Simulation summary

- monoclinic RbCa(NH2)3 in C2/c: DFT (r2SCAN) V/N 11.8 Å³/atom
- tetragonal BaCaMn2O5 in P4/mmm: r²SCAN+U V/N 12.5 Å³/atom
- rhombohedral Rb2KVI6 in R-3: r²SCAN+U+rVV10 V/N 42.3 Å³/atom
- trigonal HfTi2C3 in P-3m1: PET-MAD-S 1.6 (machine-learned potential) V/N 13.2 Å³/atom
- Pb2NbO2(SeO3)2Cl in P21: PBE0 V/N 17.2 Å³/atom [measured: volume = 16.40 Å³/atom (293 K, diffraction)]
- monoclinic PdP2 (palladium diphosphide) in C2/c: DFT (r2SCAN) V/N 16.9 Å³/atom
- rhombohedral AlSnS2 in R-3m: DFT (PBEsol) V/N 20.8 Å³/atom
- orthorhombic Na2GeO3 (sodium germanate) in Cmc2_1: DFT (r2SCAN) V/N 13.7 Å³/atom [measured: volume = 13.83 Å³/atom (diffraction)]
- rhombohedral GaVMo3S8 in R3m: DFT (r2SCAN) V/N 17.9 Å³/atom
- tetragonal W3As4 in I4/mmm: SevenNet-0 (machine-learned potential) (remark: doubtful: it relaxed to a cell whose proportions differ from the given one's by over 8%) V/N 16.3 Å³/atom
- tetragonal Cu2SiO4 in I-42d, -0.8% biaxial strain in the (001) plane: r²SCAN+D4 V/N 11.1 Å³/atom
- hexagonal Ba2PdAuP2 in P-6m2, at 2 GPa: rev-vdW-DF2 V/N 24.7 Å³/atom
- orthorhombic V2B3 in Cmcm, +2% biaxial strain in the (001) plane: SOGGA11 V/N 9.0 Å³/atom [measured: unstrained V2B3 (Cmcm): volume = 8.41 Å³/atom (diffraction)]
- Ba3Sr3As2PBr3 in Cm, +3.6% biaxial strain in the (010) plane: SevenNet-0 (machine-learned potential) V/N 37.2 Å³/atom
- cubic aluminum phosphide: DFT (r2SCAN) V/N 20.5 Å³/atom
- cubic SeF6 (selenium hexafluoride) in Im-3m, at 6 GPa: rev-vdW-DF2 V/N 13.0 Å³/atom